{"compound": "Ce2P3N7", "space_group": "C2/c", "method": "r²SCAN", "hole mass (along b) [m_e]": 13, "hole mass (at 2° from c) [m_e]": 14, "hole mass (at 2° from the normal to the bc plane) [m_e]": 34}
{"compound": "LaSc2Si4", "space_group": "Immm, #71", "system": "-1.5% biaxial strain in (001), no Poisson relaxation", "method": "r²SCAN", "density of states within about 0.2 eV of the Fermi level [states/eV per atom]": 0.403, "energy relative to the unstrained cell [meV/atom]": 7.094, "mean in-plane stress, positive in tension [GPa]": -3.898}
{"compound": "Ti3Ru3As2P", "space_group": "P-62m, #189", "method": "r2SCAN+rVV10", "density [g/cm³]": 8.09, "energy above competing phases [meV/atom]": 5, "cohesive energy [eV/atom]": 5.86, "states at Fermi level [per eV per atom]": 0.81}
{"compound": "RbNbCl6", "space_group": "R-3m", "method": "PBEsol", "mean electronic relative permittivity": 3.554, "long-wavelength refractive index (mean over directions)": 1.885}
{"compound": "Ca3Au4Al7", "space_group": "C2/m, #12", "method": "r²SCAN", "nearest neighbours (Au–Al) [Å]": 2.60, "nearest neighbours (Ca–Au) [Å]": 3.07}
{"compound": "Al2O3", "space_group": "C2/m, #12", "method": "r²SCAN", "volume [Å³ per atom]": 11, "lab value": "volume 9.37 Å³/atom (diffraction)"}
{"compound": "V3CrIr4", "space_group": "Cmmm, #65", "method": "r2SCAN+SOC", "orbital moments (spins along b, Cr) [μB]": 0.033, "orbital moments (spins along a, Cr) [μB]": 0.019}
{"compound": "Ag4Au4Sb", "space_group": "I4/mmm, #139", "method": "r²SCAN", "plasma frequency [eV]": 5.89, "rms Fermi velocity [×10⁵ m/s]": 9.39, "resistivity times mean free path [×10⁻¹⁶ Ω m²]": 13.8, "lowest plasma frequency [eV]": 5.86, "highest plasma frequency [eV]": 5.94, "resistivity times mean free path along best axis [×10⁻¹⁶ Ω m²]": 12.6}
{"compound": "Zn2Cr2O7", "space_group": "C2/c, #15", "method": "r2SCAN+U", "mean Bader charge (Zn) [e]": 1.43, "mean Bader charge (Cr) [e]": 2.14, "mean Bader charge (O) [e]": -1.02}
{"compound": "Ni2SnO4", "space_group": "Fd-3m, #227", "method": "r2SCAN+U", "bulk modulus [GPa]": 185}
{"compound": "CoSi2(111) on CaO2H2(0001)", "method": "r2SCAN+rVV10", "remark": "this method failed a lab check: work of separation", "work of separation [J/m²]": 0.37}
{"compound": "Sn5Ge3Si4", "space_group": "P1, #1", "system": "V_{Ge}[0] (next to 2 Si and 2 Sn), 24-site supercell, all Δμ = 0 relative to the elemental phases", "method": "LDA", "remark": "doubtful", "defect formation energy [eV]": 1.2}
{"compound": "(111) Ni2As surface", "space_group": "Fm-3m, #225", "system": "15.6 Å thick", "method": "BLYP", "work function [eV]": 4.4}
{"compound": "SiO2(001) [P4_12_12] on Bi12SiO20(100), coincidence cell 2", "method": "r2SCAN+rVV10", "work of separation [J/m²]": 0.813, "shortest distance across [Å]": 1.61, "interface dipole [eV]": 0.654}
{"compound": "U2Co3Al", "space_group": "R-3m, #166", "method": "r²SCAN", "shear modulus [GPa]": 56, "Young's modulus [GPa]": 151}
{"compound": "TlTaF8", "space_group": "P-1, #2", "method": "r2SCAN+rVV10", "density [g/cm³]": 6.34, "cohesive energy [eV/atom]": 4.68}
{"compound": "AgPS", "space_group": "Pnma, #62", "system": "Cl_{S}, in the growth regime where the defect forms most readily", "method": "r2SCAN with HSE06 band edges", "formation energy with Fermi level at valence band top (charge +1) [eV]": 0.69, "formation energy with Fermi level at valence band top (charge 0) [eV]": 1.39, "formation energy with Fermi level at valence band top (charge -1) [eV]": 1.55}
{"compound": "PrAu2In", "space_group": "Fm-3m", "method": "r²SCAN", "interband ε2 (0.5 eV)": 64, "interband ε2 (0.75 eV)": 60, "interband ε2 (1 eV)": 47, "interband ε2 (1.25 eV)": 38, "interband ε2 (1.5 eV)": 31, "interband ε2 (2 eV)": 9.3}
{"compound": "In3P2As", "space_group": "P-4m2, #115", "system": "P-4m2-type order, 44% pairs of dissimilar atoms", "method": "PET-OMAD-S (machine-learned potential)", "bulk modulus [GPa]": 61}
{"compound": "Ba2CdAs2", "space_group": "Cmc2_1, #36", "system": "positive charge carriers (holes)", "method": "r2SCAN+SOC", "remark": "The undoped crystal's own electrons and holes change the coefficient by 10 μV/K or more up to 10¹⁸ per cm³ at 900 K, and the second set's often at heavier doping and lower temperature too. Those values hang on the gap, and on giving electrons and holes the same relaxation time. r2SCAN usually makes a gap too narrow. HSE06 gives these bands a gap of 1.03 eV", "Seebeck coefficient at 300 K (doping 1e+18 per cm³) [μV/K]": 407, "Seebeck coefficient at 300 K (doping 1e+19 per cm³) [μV/K]": 221, "Seebeck coefficient at 300 K (doping 1e+20 per cm³) [μV/K]": 93, "Seebeck coefficient at 300 K (doping 1e+21 per cm³) [μV/K]": 37}
{"compound": "Co3Ni3Si4", "space_group": "Pmm2, #25", "system": "V_{Ni}[0] (next to 2 Co, 3 Ni and 6 Si), 30-site supercell, all Δμ = 0 relative to the elemental phases", "method": "HSE06", "remark": "doubtful: it includes the strain energy of another functional's geometry", "defect formation energy [eV]": 1.6}
{"compound": "CdZnTe2", "space_group": "P3m1", "system": "interstitial Cd", "method": "r2SCAN+rVV10 with HSE06 band edges", "remark": "further charges may be stable", "transition level above valence band (+2/+1) [eV]": 0.81, "transition level below conduction band (+2/+1) [eV]": 0.88, "transition level above valence band (+1/0) [eV]": 1.11, "transition level below conduction band (+1/0) [eV]": 0.58}
{"compound": "KCo2RhCl8", "space_group": "R-3, #148", "method": "r2SCAN+U+rVV10 shifted to the HSE06 gap", "refractive index at 589 nm (across c)": 2.07, "refractive index at 589 nm (along c)": 2.08}
{"compound": "V2CrIrN", "space_group": "P4/mmm", "method": "r²SCAN", "electrons per atom (filled shells, V 3d)": 3.7, "band centre from the Fermi level (filled shells, V 3d) [eV]": -2.43, "electrons per atom (filled shells, Cr 3d)": 4.9, "band centre from the Fermi level (filled shells, Cr 3d) [eV]": -2.50, "electrons per atom (filled shells, Ir 5d)": 8.0, "band centre from the Fermi level (filled shells, Ir 5d) [eV]": -3.15}